Simulation summary

[r2SCAN] RhAg7 (Fm-3m): nearest neighbours (Ag–Ag) = 2.87 Å, nearest neighbours (Rh–Ag) = 2.87 Å
[r2SCAN] Cr2PaIO8 (Cmmm, orthorhombic): energy above hull = 204 meV/atom, cohesive energy = 5.17 eV/atom, density = 6.70 g/cm³, formation energy with spin-orbit coupling = -2.059 eV/atom
[r2SCAN] Cu3SbSe3 (Pnma, orthorhombic): band centre from the valence band top (filled shells, Se 4p) = -3.96 eV
[r2SCAN] K2NF7 (P-1, triclinic): net magnetic moment = 0.2 μB per atom
[r2SCAN] Y3Mg2Pd2CuAl (Amm2, orthorhombic): absorption of a small sphere in water (400 to 700 nm) = 22 μm²/μm³, absorption of a small sphere in water (700 to 1350 nm) = 6.1 μm²/μm³
[r2SCAN] A15 V3Au: density = 9.97 g/cm³
[r2SCAN] V5Cr2B12 (Immm, orthorhombic): density = 5.40 g/cm³, energy above competing phases = 1 meV/atom, cohesive energy = 6.19 eV/atom, states at Fermi level = 0.37 per eV per atom
[r2SCAN] Zr2Zn3 (P4/mbm, tetragonal) (remark: metallic, and in good metals electrons carry most of the heat): bulk over shear modulus = 2.41, longitudinal sound speed = 4.99 km/s, transverse sound speed = 2.58 km/s, mean sound speed = 2.89 km/s, Debye temperature = 330 K, minimum lattice thermal conductivity = 0.83 W/(m K)
[r2SCAN] orthorhombic ZnTa2O6, at 300 K: cubic forces at classical thermal displacements percent of harmonic = 14, four phonon percent of heat carrying phonons scattering = 9, tunnelling percent of conductivity = 20
[r2SCAN] Co2HfSi2 (Fmmm, orthorhombic): volume = 13 Å³ per atom
[r2SCAN] WMoGeSi3 (P4mm, tetragonal), +2.25% biaxial strain in the (001) plane: density of states within about 0.2 eV of the Fermi level = 0.082 states/eV per atom, energy relative to the unstrained cell = 20.17 meV/atom, mean in-plane stress, positive in tension = 10.03 GPa
[G0W0 with spin-orbit coupling] berndtite (SnS2) (P-3m1, trigonal): computed band gap = 2.5 eV [measured: optical gap = 2.29 eV (300 K, piezoreflectance)]
[r²SCAN+rVV10] NaSnN (P63mc, hexagonal): mean on site force constant (Na) = 49 N/m, mean on site force constant (Sn) = 205 N/m, mean on site force constant (N) = 170 N/m
[r²SCAN with HSE06 band edges] TbErAg2Se4 (Cmm2, orthorhombic), Er vacancy, in the growth that favours it most (remark: further charges may be stable): formation energy with Fermi level in mid gap = 0.16 eV
[r²SCAN shifted to the HSE06 gap+SOC] Ra2LaPaO6 (C2/m): refractive index at 589 nm (along b) = 1.98, refractive index at 589 nm (nearly perpendicular to the bc plane) = 1.98, refractive index at 589 nm (at 5° from c) = 1.99
[r2SCAN] Y2RhPd (Fm-3m, cubic): states at the Fermi level per eV per atom of its element (Y 4d) = 0.47, states at the Fermi level per eV per atom of its element (Rh 4d) = 0.44, states at the Fermi level per eV per atom of its element (Pd 4d) = 0.16
[GW (G₀W₀@r²SCAN)] TlSmTe2 (R-3m, rhombohedral) (remark: 4f levels left out): computed band gap = 1.4 eV
[r2SCAN] Ti4SiGe3 (Cm): formation energy = -0.7 eV per atom
[r2SCAN] CrFeSi2 (P21): states at the Fermi level per eV per atom of its element (Cr 3d) = 0.45, states at the Fermi level per eV per atom of its element (Fe 3d) = 0.37, states at the Fermi level per eV per atom of its element (Si 3p) = 0.039
[the study of a defect (r²SCAN+rVV10, along one configuration coordinate)] Si4Te5Se3 (P21/c, monoclinic), Sb atom occupying a Te lattice site: defect's Huang-Rhys factor = 5.7, room-temperature width of the acceptor's emission band = 0.24 eV
[r²SCAN with HSE06 band edges] Cu3PS4 (Pmn21, orthorhombic), Er atom occupying a Cu lattice site, site 2a at 0 0.15 0: emission width at 300 K (hole capture at charge +1) = 0.32 eV
[r2SCAN] Sr3GeO5 (I4cm): elastic constant (C11) = 139 GPa, elastic constant (C12) = 41.5 GPa, elastic constant (C13) = 60.8 GPa, elastic constant (C33) = 138 GPa, elastic constant (C44) = 65.8 GPa, elastic constant (C66) = 48.1 GPa
[LDA] Ti4RuPd (P4/mmm, tetragonal), -2% biaxial strain in the (001) plane (remark: doubtful: the average over energy may be far from the value at the Fermi level itself, and can even change the other way): density of states within about 0.2 eV of the Fermi level = 0.745 states/eV per atom
[r2SCAN] Ir4Sn3Si (Pm, monoclinic): volume = 18 Å³ per atom
[HSE06+SOC] Cs2HgSe2 (Pbam, orthorhombic), n-type conduction: highest power factor over relaxation time (with a coefficient of at least 100 microvolt per K, 300 K) = 3.1 ×10¹⁰ W/(m K² s), highest power factor over relaxation time (with a coefficient of at least 100 microvolt per K, 600 K) = 15 ×10¹⁰ W/(m K² s)
[isotropic Eliashberg theory in r²SCAN] Zr3AlO (Cmcm): superconducting temperature by isotropic Eliashberg theory in r2SCAN, with any correction for spin-orbit coupling = 0.5 K
[r2SCAN] La2Ir5Ga4 (Fmmm, orthorhombic): field gradient Vzz (La) = -9.56 ×10²¹ V/m², field gradient's asymmetry (La) = 0.87, quadrupole coupling size (La) = 47.6 MHz, highest NQR line (La) = 9.37 MHz, field gradient Vzz (Ga) = -10.7 ×10²¹ V/m², field gradient's asymmetry (Ga) = 0.64
[r2SCAN] hcp Ru, V_Ru-mediated Mn_Ru diffusion: migration barrier (in all three dimensions) = 2.21 eV, top of the highest hop in which the guest moves = 1.17 eV, activation energy of diffusion = 4.98 eV, vacancy formation energy = 2.89 eV, solute-vacancy binding energy (positive if they attract) = 0.12 eV
[r2SCAN] Eu(HF2)2 (Fddd, orthorhombic): site moments (Eu) = 6.80 μB
[r²SCAN+U] BaGd2NiO5 (Immm, orthorhombic): mean Bader charge (Ba) = 1.55 e, mean Bader charge (Gd) = 2.08 e, mean Bader charge (Ni) = 1.25 e, mean Bader charge (O) = -1.39 e
[r2SCAN] LaMg3Sn2 (C2/m, monoclinic): nearest neighbours (Mg–Sn) = 2.82 Å, nearest neighbours (La–Sn) = 3.33 Å
[r2SCAN] BaPt2S4 (P21/m, monoclinic): hole mass (at 4° from the normal to the bc plane) = 1.2 m_e, hole mass (along b) = 1.4 m_e, hole mass (at 4° from c) = 1.9 m_e